DFT results

As1 Bi1 Se2 Te1 (#160) was studied in r2SCAN+rVV10 and r2SCAN (remark: signs depend on the cell's orientation), where its piezoelectric strain coefficient (d15) equals 36.8 pC/N, its piezoelectric strain coefficient (d22) equals -6.0 pC/N, its piezoelectric strain coefficient (d31) equals -3.9 pC/N and its piezoelectric strain coefficient (d33) equals 30.5 pC/N.

Ge1 Sc2 Te4 (#82) was studied in B3PW91, where its volume equals 38.2 Å³/atom.

Within DFT-PBEsol, Se1 Zn1 (#217) is found to have a volume of 28.6 Å³/atom. Measurements on Se1 Zn1 (F-43m) find a volume of 22.76 Å³/atom (diffraction).

Cr1 Mn4 Ru1 (#5) was studied in DFT-r2SCAN, where its volume equals 13.9 Å³/atom.

Within r2SCAN+rVV10, Ag2 Ba1 S2 Se2 Sn1 (#5) is found to have a shear modulus of 16.2 GPa, a Young's modulus of 42.7 GPa, a Poisson ratio of 0.32, a density of 5.49 g/cm³, a hydrostatic bulk modulus of 37.4 GPa and a universal anisotropy index of 0.48.

Within DFT-r2SCAN, Zr2Ta2Rh (I4/mmm) is found to have an interband ε2 (0.5 eV) of 83, an interband ε2 (0.75 eV) of 74, an interband ε2 (1 eV) of 55, an interband ε2 (1.25 eV) of 38, an interband ε2 (1.5 eV) of 30 and an interband ε2 (2 eV) of 22.

Within r2SCAN+rVV10, GaP(110) covered by WSi₂(001) is found to have a shortest distance across of 2.28 Å and an interface dipole of -0.225 eV.

cubic K₂GeF₆ (110) (t_film = 11.6 Å) was studied in HISS, where its surface electron affinity equals 1.43 eV.

SrScAlSe4 (P4/nbm) was studied in DFT-r2SCAN, where its energy of formation equals -1.70 eV/atom.

P_N in Al1 N1 (#136) (growth conditions giving the lowest defect formation energy) was studied in r2SCAN with HSE06 band edges (remark: further charges may be stable), where its formation energy with Fermi level at valence band top (charge +2) equals 1.32 eV, its formation energy with Fermi level at valence band top (charge +1) equals 1.65 eV, its formation energy with Fermi level at valence band top (charge 0) equals 2.85 eV and its formation energy with Fermi level at valence band top (charge -1) equals 8.61 eV.

Within DFT-r2SCAN, Be5 Si3 Ti4 (#38) is found to have a shear modulus of 135 GPa and a Young's modulus of 313 GPa.

Within strained cells' stresses (r2SCAN+rVV10), Zn4TeS3 (Pmn21) (temperature: 600, bands: hse06, carriers: holes, doping: 19) is found to have a longitudinal modulus, as AMSET was given it of 114 GPa.

Cu5 Ni1 (#164) was studied in EAM (force field), where its volume equals 11.7 Å³/atom.

Within r2SCAN+rVV10 shifted to the HSE06 gap, Ca1 S4 Sn1 Sr2 (#10) is found to have a refractive index at 589 nm (along a) of 2.59, a refractive index at 589 nm (perpendicular to the ab plane) of 2.63 and a refractive index at 589 nm (along b) of 2.63.

Within DFT-r2SCAN, RhIr2Zn5 (I4/mmm) is found to have an interband ε2 (0.5 eV) of 69, an interband ε2 (0.75 eV) of 61, an interband ε2 (1 eV) of 43, an interband ε2 (1.25 eV) of 29, an interband ε2 (1.5 eV) of 21 and an interband ε2 (2 eV) of 21.

F4 Fe1 Rb1 (#123) was studied in r2SCAN+U, where its Neel temperature equals 227 K, its mean field temperature equals 444 K, its Curie Weiss temperature equals -465 K, its magnon bandwidth equals 46 meV, its fastest magnon speed equals 19 km/s and its slowest magnon speed equals 4.2 km/s. Experimentally, F4 Fe1 Rb1 (phase not stated) has a Néel temperature of 133 K (single crystal, Mössbauer spectroscopy).

Rh1 Ta2 Ti1 (#99) was studied in DFT-r2SCAN, where its interband ε2 (3 eV) equals 16 and its interband ε2 (5 eV) equals 11.

C₆H₁₆Cl₂GeN₈ (#15) was studied in r2SCAN+rVV10, where its mean electron mass equals 5.50 m_e.

Within rVV10, H1 Se1 Te1 Y1 (#6) is found to have a volume of 27.3 Å³/atom.

Within r2SCAN+rVV10, Pt1 Te2 (#166) is found to have a shear modulus of 19 GPa and a Young's modulus of 50 GPa.

Ge1 Ni1 Pd1 Pt2 Si1 (#156) (superlattice with a 1 + 1 repeat) was studied in DFT-r2SCAN, where its density equals 12.43 g/cm³, its mean distance to the nearest neighbour equals 2.410 Å, its lattice constant a equals 3.960 Å, its lattice constant c equals 6.453 Å, its mean distance from Ge to its 7 nearest neighbours equals 2.456 Å and its mean distance from Si to its 7 nearest neighbours equals 2.434 Å.

Within DFT-r2SCAN, PdSe2 (Pbcn) is found to have a computed band gap of 0.00 eV. Experimentally, PdSe2 (layered pentagonal, Pbca) has a band gap of 0.5 eV (optical transmission and reflection).

Within DFT-r2SCAN, F3 Ge1 (#148) is found to have an electronic permittivity of 2.62, an ionic permittivity of 21.5, a refractive index of 1.62, a birefringence of 0.028, a reflectance below the gap of 0.056 and an electronic polarisability of 4.54 Å³ per formula unit.

Within DFT-r2SCAN, Ca1 Ni4 Y1 (#216) is found to have a states at the Fermi level of 0.96 per eV per atom.

Within r2SCAN+rVV10, GdNbO₄(010) covered by GeSe(001) is found to have a work of separation of 0.373 J/m², a shortest distance across of 2.68 Å and an interface dipole of -0.122 eV.

Ga and Sr on each other's sites in Sr3Ga2O6 (I4/mmm) (charge: 0) was studied in DFT-r2SCAN, where its energy to exchange two nearby atoms equals 3.60 eV.

R-3m PdCoO2(01-12) on R3m NiS(11-20) was studied in r2SCAN+rVV10, where its work of separation equals 1.27 J/m², its shortest distance across equals 1.96 Å and its contact potential equals -0.43 eV.

Within DFT-PBEsol, Be4 Cd1 S4 Se1 (#160) is found to have a lowest optical phonon at the zone centre (negative if imaginary) of 40.57 cm⁻¹.

Within DFT-r2SCAN, Ba4 Nb2 O12 Te1 (#160) is found to have a largest longitudinal e of 1.83 C/m², a largest longitudinal d of 20.9 pC/N, a largest shear d of 40.6 pC/N, a size of hydrostatic d of 6.0 pC/N, a largest longitudinal g of 68.2 mV m/N and a largest thickness coupling k2 of 7.4 %.

InAl3Te4 (P63mc) was studied in r2SCAN+rVV10, where its bulk modulus equals 25 GPa.

Within GFN1-xTB (tight binding), Al2 As3 Ga2 Sb1 (#160) is found to have a volume of 23.9 Å³/atom.

Within HSE06 + spin-orbit coupling, electrons in ScGa7N8 (Cm) is found to have a Seebeck coefficient at 300 K (doping 1e+18 per cm³) of -300 μV/K, a Seebeck coefficient at 300 K (doping 1e+19 per cm³) of -126 μV/K and a Seebeck coefficient at 300 K (doping 1e+20 per cm³) of -33 μV/K.